- TeO₂ in C2: GW (G0W0 from r2SCAN) calculated minimum direct band gap 4.80 eV, quasiparticle weight at the valence band maximum 0.76, spectral weight of the quasiparticle peak at the CBM 0.81, calculated Eg (with SOC) 4.68 eV, calculated lowest direct energy gap with spin–orbit effects 4.76 eV; vs experiment: TeO2 (P41212): optical gap 3.69 eV (from a Tauc plot for an indirect gap, at room temperature, by diffuse reflectance, on a powder); TeO2 (alpha-TeO2 (paratellurite), P41212): smallest direct gap 3.79 eV (powder, diffuse reflectance spectroscopy)
- Sc10Ga3Bi3 in P-62m: r2SCAN meta-GGA density of states at the Fermi level 0.56 per eV per atom
- Mo₂NiPt in Pmm2: r2SCAN meta-GGA total magnetic moment per atom 0.07 Bohr magnetons per atom
- Li₄Be₃(PO₄)₃Cl in P-43n, holes: r2SCAN + SOC (remark: The holes are so heavy that they may hop rather than move in bands, which the calculation assumes) S (300 K, doping 1e+18 cm⁻³) 834 μV K⁻¹, S (300 K, doping 1e+19 cm⁻³) 636 μV K⁻¹, S (300 K, doping 1e+20 cm⁻³) 438 μV K⁻¹, S (300 K, doping 1e+21 cm⁻³) 243 μV K⁻¹
- Sr₂ZnP₂ in Ibam, chromium substituting for zinc, in the growth that favours it most: r2SCAN+rVV10 with HSE06 band edges (remark: further charges may be stable) defect formation energy at the valence band maximum (q = +2) -0.57 eV, defect formation energy at the valence band maximum (q = +1) -0.20 eV, defect formation energy at the valence band maximum (q = 0) 0.45 eV, defect formation energy at the valence band maximum (q = -1) 1.47 eV
- Sr2IrPtSn4 in Amm2: r2SCAN meta-GGA G-modulus 30.5 GPa, elastic modulus (E) 79.0 GPa, Poisson ratio 0.30, density 8.68 g cm⁻³, bulk modulus 60.1 GPa, elastic anisotropy (universal index) 1.1
- Ca2Pd2Pt6P in Amm2: r2SCAN meta-GGA occupation n_4d per Pd atom 9.2, EF-referenced center of mass of the occupied Pd 4d partial DOS -3.29 eV, occupation n_5d per Pt atom 9.1, EF-referenced center of mass of the occupied Pt 5d partial DOS -3.11 eV, occupation n_3p per P atom 3.5, EF-referenced center of mass of the occupied P 3p partial DOS -5.35 eV
- Ta₂Se(001) covered by Sm(0001): r2SCAN+rVV10 work of separation W_sep 1.66 J m-2, shortest interatomic distance across the interface 2.77 angstrom, contact potential difference (CPD) -0.37 eV
- Ta₄Fe₇Ge₆ in Im-3m: r2SCAN meta-GGA K0 169 GPa
- CaZnPb in P6₃mc: r2SCAN + SOC (remark: The undoped crystal's own electrons and holes change the coefficient by 10 μV/K or more up to 10²⁰ per cm³ at 300 K, up to 10²⁰ at 600 K and up to 10²¹ at 900 K, and the second set's often at heavier doping and lower temperature too. Those values, of which some even have their sign reversed, hang on the overlap, and on giving electrons and holes the same relaxation time. r2SCAN can close a real gap. HSE06 gives these bands no gap) conductivity-to-relaxation-time ratio (undoped, a direction, 300 K) 71 ×10¹⁸ per Ω m s, conductivity-to-relaxation-time ratio (undoped, a direction, 600 K) 73 ×10¹⁸ per Ω m s, conductivity-to-relaxation-time ratio (undoped, a direction, 900 K) 76 ×10¹⁸ per Ω m s, relaxation-time-normalized electrical conductivity of the undoped crystal parallel to the c axis at 300 K 29 ×10¹⁸ per Ω m s, relaxation-time-normalized electrical conductivity of the undoped crystal parallel to the c axis at 600 K 30 ×10¹⁸ per Ω m s, relaxation-time-normalized electrical conductivity of the undoped crystal parallel to the c axis at 900 K 34 ×10¹⁸ per Ω m s
- Zn2ICl3 in Pmm2: r2SCAN+rVV10 heat of formation -1.20 eV atom⁻¹
- TiPd₄Zn₂In in P4/mmm: r2SCAN meta-GGA PDOS(EF) of titanium 3d orbitals per eV per atom of Ti 1.52, PDOS(EF) of palladium 4d orbitals per eV per atom of Pd 0.23, PDOS(EF) of zinc 3d orbitals per eV per atom of Zn 0.006, PDOS(EF) of indium 5s orbitals per eV per atom of In 0.073, PDOS(EF) of indium 5p orbitals per eV per atom of In 0.38